Reported measurements

NaFePO4 (Pnma, Z = 4, 296 K, diffraction) | experimental | cell volume V 320.1 Å³
HfPo (P63/mmc, Z = 2, diffraction) | experimental | cell volume V 95.79 Å³
Mn (α, I-43m, 58 atoms per cell, single crystal, 293 K) | experimental | cell volume V 707.6 Å³
Zr2TiAl (Fm-3m, Z = 4) | experimental | cell volume V 320.3 Å³
Li2ZnGe (F-43m, 16 atoms per cell, diffraction) | experimental | cell volume V 228.5 Å³
SrTiO3 (cubic, Pm-3m, 5 atoms per cell) | experimental | cell volume V 59.27 Å³
Cu2ZnGeTe4 (stannite, I-42m, 16 atoms per cell, 300 K) | experimental | cell volume V 424.5 Å³
Sn (α (gray tin, diamond cubic), Fd-3m, 8 atoms per cell, 298 K) | experimental | cell volume V 273.3 Å³
AlP3O9 (I-43d, Z = 16, diffraction) | experimental | cell volume V 2532 Å³
CrN (NaCl type, Fm-3m, 8 atoms per cell) | experimental | cell volume V 71.37 Å³
BaGa2Si2O8 (C2/c, Z = 8, diffraction) | experimental | cell volume V 1525 Å³
ScVO4 (I41/amd, 24 atoms per cell, powder X-ray diffraction) | experimental | cell volume V 281.8 Å³
Tl3AsSe3 (R3m, hexagonal axes, Z = 3, diffraction) | experimental | cell volume V 598.5 Å³
K2SiF6 (Fm-3m, Z = 4, 298 K, diffraction) | experimental | cell volume V 538.3 Å³
CdCr2O4 (spinel, Fd-3m, Z = 8) | experimental | cell volume V 632.5 Å³
Ti (hcp (A3), P63/mmc, 2 atoms per cell) | experimental | cell volume V 35.42 Å³